| crystal | space group | case | measured | method | remark | result |
|---|---|---|---|---|---|---|
| hexagonal magnesium sulphide | P6_3mc | - | - | DFT-HSE06 | - | calculated E_g^dir 4.53 eV; calculated SOC-corrected band gap 4.52 eV |
| tetragonal LiTcO2F4 | P-42_1m | - | - | DFT-HSE06 | - | calculated E_g^dir 4.23 eV |
| orthorhombic Sc3IrO7 | C222_1 | - | - | DFT-r2SCAN | - | calculated E_g^dir 0.44 eV; calculated SOC-corrected band gap 0.34 eV |
| CuMg3O4 | I4/mmm | - | - | DFT-HSE06 | - | calculated E_g^dir 1.88 eV |
| triclinic NH4(C2HO4)(C2H2O4)·2H2O | P-1 | - | optical gap 4.01 eV | DFT-HSE06 | - | calculated E_g^dir 4.98 eV; calculated SOC-corrected band gap 4.99 eV |
| cubic TiV2O4 | Fd-3m | - | - | GW (G₀W₀@r2SCAN) | - | calculated E_g^dir 1.44 eV; calculated SOC-corrected band gap 1.38 eV; renormalisation factor Z at the valence-band maximum 0.63; quasiparticle residue at the bottom of the conduction band 0.64 |
| monoclinic Ca2C3 | C2/m | - | - | DFT-HSE06 | - | calculated E_g^dir 1.99 eV |
| monoclinic K2Ru(NO)(NO2)2Cl3 | P2_1/m | - | - | DFT-HSE06 | - | calculated E_g^dir 3.60 eV; calculated SOC-corrected band gap 3.51 eV |
| tetragonal Ba5Ho8Mn4O21 | I4/m | - | - | DFT-HSE06 | 4f levels left out | calculated E_g^dir 3.34 eV |
| rhombohedral Na3WO3F3 | R3 | - | - | DFT-HSE06 | - | calculated E_g^dir 6.38 eV; calculated SOC-corrected band gap 6.12 eV; calculated direct gap E_g,dir with spin-orbit coupling included 6.28 eV |
| CrPoAt | P21/m | - | - | DFT-HSE06 | - | calculated E_g^dir 1.16 eV |
| cubic europium titanium oxide | - | - | - | r2SCAN0 | - | calculated E_g^dir 1.56 eV |
| CsCl-type thallous bromide | - | r2SCAN+rVV10 optimized structure | smallest direct gap 3.05 eV (optical) | G₀W₀@r2SCAN | - | calculated E_g^dir 3.27 eV |
| tetragonal strontium trisulfide | P-42_1m | - | - | GW (G₀W₀@r2SCAN) | - | calculated E_g^dir 3.17 eV; renormalisation factor Z at the valence-band maximum 0.77; quasiparticle residue at the bottom of the conduction band 0.79; calculated SOC-corrected band gap 3.16 eV; calculated direct gap E_g,dir with spin-orbit coupling included 3.16 eV |
| tetragonal Zr3SnO8 | I-42m | - | - | DFT-HSE06 | - | calculated E_g^dir 5.60 eV; calculated SOC-corrected band gap 5.50 eV; calculated direct gap E_g,dir with spin-orbit coupling included 5.59 eV |
| monoclinic Mg5CdO6 | C2/m | - | - | DFT-HSE06 | - | calculated E_g^dir 5.05 eV |
| rock-salt BaTe | Fm-3m | - | - | vdW-DF2 | - | calculated E_g^dir 2.07 eV |
| orthorhombic KTl2I3 | Immm | - | - | DFT-HSE06 | - | calculated E_g^dir 3.38 eV; calculated SOC-corrected band gap 2.87 eV; calculated direct gap E_g,dir with spin-orbit coupling included 2.87 eV |
| orthorhombic Pr3RuO7 | Amm2 | - | - | DFT-HSE06 | 4f levels left out | calculated E_g^dir 2.60 eV |
| rhombohedral Na2Nb2MoS6 | R32 | - | - | DFT-HSE06 | - | calculated E_g^dir 1.59 eV; calculated SOC-corrected band gap 1.49 eV |
| MgInO(BO3) warwickite | - | - | - | DFT-HSE06 | - | calculated E_g^dir 4.45 eV |
| mullite-type Al5O6(BO3) | - | - | - | DFT-HSE06 | - | calculated E_g^dir 6.83 eV |
| pyrochlore gadolinium zirconate | - | - | - | DFT-HSE06 | - | calculated E_g^dir 4.71 eV |
| orthorhombic sodium yttrium borohydride | Cmcm | - | - | DFT-r2SCAN | - | calculated E_g^dir 6.28 eV |
| Ag2NiCrF7 weberite | - | - | - | DFT-HSE06 | - | calculated E_g^dir 3.52 eV |
| monoclinic AgAsBr4 | C2/c | - | - | DFT-HSE06 | - | calculated E_g^dir 2.86 eV; calculated SOC-corrected band gap 2.67 eV |
| Ge3AsP2 | C2/m | - | - | DFT-HSE06 | - | calculated E_g^dir 1.28 eV; calculated SOC-corrected band gap 1.12 eV |
| CdZnCo2F8 | Cmmm | - | - | DFT-HSE06 | - | calculated E_g^dir 4.18 eV |
| rhombohedral RbPaCl6 | R-3m | - | - | r2SCAN+rVV10 | - | calculated E_g^dir 2.64 eV; calculated SOC-corrected band gap 2.47 eV |
| monoclinic HgNp2Cl6 | C2/m | - | - | r2SCAN+rVV10 | - | calculated E_g^dir 1.87 eV |
| K2SrP4O12 | I-4 | - | - | DFT-r2SCAN | - | calculated E_g^dir 6.61 eV |
| cubic KLaFeAmO6 | F-43m | - | - | DFT-HSE06 | - | calculated E_g^dir 2.42 eV |